ordered ScHf0.5Ti0.5N2 (P2/m) by r2SCAN → volume 10.9 Å³ per atom
Ti–InAlP2(001) interface by r2SCAN → interface energy E_int -1.53 J m-2
Pnma GeS(100) on R3m InGaZnO4(11-20) by r2SCAN+rVV10 with HSE06 band edges → ΔE_v (GeS relative to InGaZnO4) 2.03 eV, ΔE_c (GeS relative to InGaZnO4) 0.73 eV
MgPt (R-3m) by r2SCAN → formation enthalpy -0.60 eV per atom; vs measured: MgPt (P213): formation enthalpy -157 kJ/mol (at 298 K, by solution calorimetry)